tetragonal MoB (molybdenum monoboride) [I4₁/amd] by MACE-MPA-0 (machine-learned potential) -> lowest ω_opt(Γ) (< 0 if imaginary) 144.6 cm^-1
trigonal CrTeS [P3m1] by r2SCAN+rVV10 -> ħω_p (intraband, unscreened) 3.91 eV, lowest of the three principal unscreened plasma energies 1.46 eV, lowest plasmon energy ħω_pl 19.55 eV, interband transition threshold 0.31 eV, total solar absorptance of an opaque surface 56 %, VLT (10 nm film) 40 %
LiInRh4O8 [F-43m], holes by r2SCAN+SOC (remark: The undoped crystal's own electrons and holes change the coefficient by 10 μV/K or more up to 10¹⁸ per cm³ at 600 K and up to 10²⁰ at 900 K, and the second set's often at heavier doping and lower temperature too. Those values, of which some even have their sign reversed, hang on the gap, and on giving electrons and holes the same relaxation time. r2SCAN usually makes a gap too narrow. HSE06 gives these bands a gap of 2.36 eV) -> thermopower S with 1e+18 carriers/cm³ at 300 K 773 μV/K, thermopower S with 1e+19 carriers/cm³ at 300 K 575 μV/K, thermopower S with 1e+20 carriers/cm³ at 300 K 377 μV/K, thermopower S with 1e+21 carriers/cm³ at 300 K 189 μV/K
orthorhombic Ga₄Pd₃Zr₂ [Cmce] by r2SCAN meta-GGA -> electric field gradient Vzz at Zr 7.10 ×10²¹ V/m², EFG asymmetry parameter η at the Zr site 1, unsigned quadrupole coupling constant (QCC) of Zr 30.2 MHz, position of the highest-frequency peak in the zirconium NQR spectrum 8.00 MHz
hexagonal GaRhTi [P6̄2m] by r2SCAN meta-GGA -> unsigned quadrupole coupling constant (QCC) of Ga 33.4 MHz, position of the highest-frequency peak in the gallium NQR spectrum 16.7 MHz
ordered inverse spinel magnesium orthotitanate, lithium substituting for magnesium, 4c site (0.25, 0.25, 0.38) by r2SCAN with HSE06 band edges -> zero-phonon energy for electron capture at a centre of charge 0 4.16 eV, reorganization energy for electron capture by the q = 0 defect 1.51 eV, mean phonon energy Eph for capture of an electron by the 0 charge state 61 meV, lower-bound Huang-Rhys factor for capture of an electron by the defect with charge 0 24.9, classical barrier for electron capture by multiphonon emission at a center of charge 0 1.16 eV, emission peak energy for radiative electron capture in charge state 0 2.65 eV
tetragonal RhRuVGe [I4̄m2] by r2SCAN meta-GGA -> 400–700 nm absorption cross section per volume of a sphere in water in the small-particle limit 6.9 μm²/μm³, 700–1350 nm absorption cross section per volume of a sphere in water in the small-particle limit 3.3 μm²/μm³
tetragonal V₃Mg₄LiO₁₂ [I4̄2d] by r2SCAN meta-GGA -> volume 11 Å³ per atom; vs expt.: volume = 11.17 Å³/atom (diffraction)
amorphous Hf2Si2O5N2, Al on Si's site by HSE06 hybrid DFT (remark: this method failed its lab check in oxides; a learned potential made the glass; the carrier often lies away from the defect) -> standard deviation of the (0/-1) charge transition level above the VBM across sites 0.23 eV
orthorhombic dysprosium aluminate by r2SCAN shifted to the HSE06 gap (remark: 4f levels left out) -> photon energy at which the direct absorption coefficient reaches 1 μm⁻¹ 7.72 eV, calculated absorption onset energy minus bandgap 0.27 eV, photon energy at which the direct absorption coefficient reaches 10 μm⁻¹ 8.12 eV, optical absorption coefficient for vertical transitions at a wavelength of 589 nm 0.00 per μm, maximum theoretical PV efficiency for a 0.5-micrometer-thick absorber (direct absorption only) 0.0 %
Ca4PbBiF [Cmcm] by r2SCAN+rVV10 -> ΔE_hull 33 meV per atom, cohesion energy 3.78 eV atom⁻¹, mass per unit volume 5.16 g/cm³, E_form (SOC) -1.575 eV atom⁻¹
V2CSe2 [R-3m] by r2SCAN+rVV10 -> ħω_p (intraband, unscreened) 1.91 eV, lowest of the three principal unscreened plasma energies 0.73 eV, lowest plasmon energy ħω_pl 7.94 eV, total solar absorptance of an opaque surface 52 %, VLT (10 nm film) 24 %, spectral width of the hyperbolic regime 0.00 eV
cubic ZnFe₂W [Fm3̄m] by r2SCAN meta-GGA -> volume 13 Å³ per atom
tetragonal Ni₃Nd₄O₈ [I4/mmm] by r2SCAN+U -> ⟨q_Bader⟩(Nd) 2.15 e, ⟨q_Bader⟩(Ni) 0.80 e, ⟨q_Bader⟩(O) -1.37 e
trigonal TaHf₃C₂As₂ [P3m1] by r2SCAN meta-GGA -> ⟨q_Bader⟩(Hf) 1.83 e, ⟨q_Bader⟩(Ta) 1.64 e, ⟨q_Bader⟩(C) -2.17 e, ⟨q_Bader⟩(As) -1.40 e
rhombohedral HfMnCl₆ [R3̄] by r2SCAN+U+rVV10 -> net spin moment 0.0 Bohr magnetons per atom
Ni14RhCu [Amm2] by r2SCAN meta-GGA -> net spin moment 0.7 Bohr magnetons per atom
perovskite potassium zinc fluoride by HSE06 hybrid DFT -> calculated band gap 6.4 eV
monoclinic Pd₆RuNb₂ [C2/m] by r2SCAN meta-GGA -> ħω_p (intraband, unscreened) 3.47 eV, lowest of the three principal unscreened plasma energies 3.21 eV, lowest plasmon energy ħω_pl 9.50 eV, total solar absorptance of an opaque surface 36 %, VLT (10 nm film) 13 %, spectral width of the hyperbolic regime 0.00 eV
rhombohedral NiCo₈Zr₃ [R3m] by r2SCAN meta-GGA -> Zr 4d partial density of states at the Fermi level per eV per Zr atom 0.66, Co 3d partial density of states at the Fermi level per eV per Co atom 0.86, Ni 3d partial density of states at the Fermi level per eV per Ni atom 0.90
crystalline AlW on top of a-ZrO₂, interfacial oxygen 2 nm⁻² by r2SCAN meta-GGA (remark: a learned potential made the glass; this method failed its lab check) -> eWF 3.810 eV
rhombohedral ZnGeSe₂ [R3m] by r2SCAN+rVV10 -> compression modulus 48 GPa
monoclinic Ge₃MoO₆ [C2/c] by r2SCAN+rVV10 -> E_f -1.6 eV atom⁻¹
tetragonal MgK₂H₄ [I4/mmm] by r2SCAN meta-GGA -> net spin moment 0.0 Bohr magnetons per atom